tetragonal BaSrCl₄ (P4/mmm, no. 123) | DFT-PBEsol | density: 3.442 g/cm³ | mean distance to the nearest neighbour: 3.036 Å | mean distance from Sr to its 8 nearest neighbours: 3.023 Å | mean distance from Ba to its 8 nearest neighbours: 3.104 Å
orthorhombic niobium(III) fluoride (Ibam, no. 72) | DFT-r2SCAN | volume: 17.4 Å³ per atom
A-type europium sesquioxide (P3̄m1, no. 164) | r2SCAN+rVV10 | computed band gap: 0.18 eV; vs measured: Eu2O3 (cubic, Ia-3): band gap 4.3 eV
hexagonal RbCdSb (P6₃/mmc, no. 194) | HSEsol | formation energy: -0.45 eV per atom
cooperite (platinous sulfide), +2% biaxial strain in the (001) plane, other dimensions held | DFT (LDA) | computed smallest direct gap: 0.315 eV; vs measured: unstrained PtS (tetragonal, B17, P42/mmc): optical gap 0.8 eV (polycrystal)
L12 Pt₃Ga | DFT-PBE | volume: 15.3 Å³ per atom; vs measured: Pt3Ga (P4/mbm): volume 14.76 Å³/atom (diffraction)
monoclinic BeB₂O₄ (Pc, no. 7) | DFT-PBE | density: 3.11 g/cm³ | cohesive energy: 6.56 eV/atom
Cs2SrBr2Cl2 (I4/mmm) | r2SCAN+rVV10 | density: 3.45 g/cm³ | energy above competing phases: 29 meV/atom | cohesive energy: 3.71 eV/atom
(CO2)(C3N3Cl3) (C2/m) | r2SCAN+D4 | magnetic moment: 0.00 μB per atom
tetragonal SmFeN₂ (P4/mmm, no. 123) | r2SCAN linear response, mean field | mean-field Néel temperature by linear response: 800 K
CaGaSiH (P3m1) | HSE06+D3(BJ) | computed smallest direct gap: 1.813 eV
L12 PdCu3 (Pm-3m) | anisotropic Eliashberg theory in PBEsol | superconducting temperature by anisotropic Eliashberg theory: 0.0 K
orthorhombic K₂SiH₂F₄ (Imm2, no. 44) | r2SCAN+rVV10 | formation energy: -2.40 eV per atom
α-FeSO4 (Cmcm) | r2SCAN+U fit to orders | magnon bandwidth by the fit to orders: 5 meV | Curie-Weiss temperature by the fit to orders: -21 K | magnon speed by the fit to orders: 1.8 km/s | mean-field Néel temperature by the fit to orders: 24 K; vs measured: Curie-Weiss temperature -30.5 K (orthorhombic)
cubic KMnCrF₆ (F4̄3m, no. 216) | DFT-PBE | computed least direct gap: 1.81 eV
cubic VW₃ (Fm3̄m, no. 225) | DFT-r2SCAN | bulk modulus: 292 GPa